DFT results

crystal; space group; case; method; remark; result; measured
Ti2CuTe4; #12; -; r2SCAN+rVV10; -; calculated bandgap energy 0.00 eV; -
Co4NbMn; #216; 1/1 superlattice; DFT-PBEsol; -; enthalpy of formation -0.11 eV atom⁻¹; -
Sc5IrGa2; I4/mcm; 193Ir Mössbauer spectrum; DFT-r2SCAN; -; isomer shift at Ir nuclei with respect to a metallic Ir absorber 1.90 mm/s; -
WCo; #221; -; HSE12s; "not the ground state; without LO-TO splitting"; highest phonon wavenumber at q = 0 (without LO–TO splitting) 261 1/cm; -
Cu2CeNa2Se4; #12; -; DFT-r2SCAN; -; enthalpy of formation -1.19 eV atom⁻¹; -
CsSr4(BO3)3; Ama2; -; DFT-r2SCAN; -; "nearest-neighbour B–O distance 1.36 angstrom; nearest-neighbour Sr–O distance 2.52 angstrom; nearest-neighbour Cs–B distance 3.01 angstrom"; -
Rh2LaB2; #139; -; DFT-r2SCAN; -; "average Bader volume of La 21.1 Å^3; average Bader volume of Rh 16.4 Å^3; average Bader volume of B 11.4 Å^3"; -
FeHfSb; #216; -; DFT-r2SCAN; -; "σ_abs/V for a small spherical nanoparticle in water at λ = 400–700 nm 7.1 μm²/μm³; σ_abs/V for a small spherical nanoparticle in water at λ = 700–1350 nm 4.0 μm²/μm³"; -
Pd2CuZn6; P-62m; -; MACE-MPA-0 (machine-learned potential); without LO-TO splitting; highest phonon wavenumber at q = 0 (without LO–TO splitting) 186 1/cm; -
AuPd; Pmmn; -; DFT-PBEsol; -; average volume per atom 15.7 Å³ per atom; -
BiPt10Y; #47; -; DFT-r2SCAN; -; "CIE L* 83; CIELAB a* (+ red, − green) 0.00; b* coordinate in CIELAB colour space 3; C* (CIELAB color) 3"; -
Y2(CN2)3; R-3c; at 300 K; DFT-r2SCAN; -; wavenumber below which vibrational modes carry 50% of the heat current 59 1/cm; -
ZnAuRuSc; #47; -; DFT-r2SCAN; -; "average Bader volume of Sc 9.6 Å^3; average Bader volume of Ru 19.2 Å^3; average Bader volume of Au 21.3 Å^3; average Bader volume of Zn 12.6 Å^3"; -
Sn2AgCoSc2; #156; -; DFT-r2SCAN; -; DOS at the Fermi level 0.49 per eV per atom; -
SnAlCo; #107; -; DFT-PBEsol; -; enthalpy of formation -0.02 eV atom⁻¹; -
CoTaSi; #216; -; DFT-r2SCAN; without LO-TO splitting; highest phonon wavenumber at q = 0 (without LO–TO splitting) 341 1/cm; -
P63/mmc Co(0001) on Pnma BiF3(100); -; -; r2SCAN+rVV10; this method failed a lab check: work of separation; work of separation 0.828 J/m^2; -
ZnTiZr2C; #123; -; DFT-r2SCAN; -; "position of the reflectivity dip 420 nm; reflectance at the dip 47 %"; -
MnRbIO6; #149; -; DFT-r2SCAN; -; maximum sphere-projected spin moment 2.48 μ_B; -
TiK4O4; #2; -; DFT-HSE06; -; "calculated Eg^dir 4.76 eV; calculated E_gap with SO coupling 4.71 eV"; -
In0.625Ga0.375As/AlAs0.625Sb0.375 on In0.375Al0.625As(001); -; -; HSE06 + SOC; -; "conduction band offset Ec(AlAs0.625Sb0.375) − Ec(In0.625Ga0.375As) 0.872 eV; valence band offset Ev(In0.625Ga0.375As) − Ev(AlAs0.625Sb0.375) 0.126 eV; calculated Eg(In0.625Ga0.375As) 0.557 eV; calculated Eg(AlAs0.625Sb0.375) 1.55 eV"; -
Bi3Co2MnS6; #12; -; DFT-PBEsol; -; enthalpy of formation -0.43 eV atom⁻¹; -
Ga4MgSr; #187; -; DFT-PBEsol; -; (ρλ)_c 33.84 10⁻¹⁶ Ω m²; -
IrSe2; #62; -; MS2; -; "length of lattice vector a 20.966 angstrom; b lattice parameter 3.752 angstrom; c lattice constant 5.935 angstrom"; a = 20.94, b = 3.74, c = 5.93 Å (diffraction, on the paper's own axes)